Computed values

crystal, symmetry, functional, refr. index, n_max − n_min, expt.
PtGeS, Pca21, "r2SCAN, of the electrons alone, at long wavelengths", 3.977, 0.079, -
KOCN, Amm2, "PBEsol, of the electrons alone, at long wavelengths", 1.446, 0.216, -
CsNaPbF6 (cesium sodium lead fluoride), F-43m, "r2SCAN, of the electrons alone, at long wavelengths", 1.443, 0.000, -
orthorhombic LaScO3, Pnma, "r2SCAN, of the electrons alone, at long wavelengths", 2.152, 0.041, "LaScO3 (Pnma): refractive index 2.11 (film, ellipsometry at 400 nm)"
LiTcO4 (lithium technetium oxide), Fd-3m, "PBEsol, of the electrons alone", 1.733, 0.000, -
ZnHf(CN2)3, P-6c2, "r2SCAN, of the electrons alone, at long wavelengths", 2.053, 0.854, -
NaHfF5 (sodium hafnium fluoride), C2/c, "r2SCAN, of the electrons alone, at long wavelengths", 1.387, 0.003, -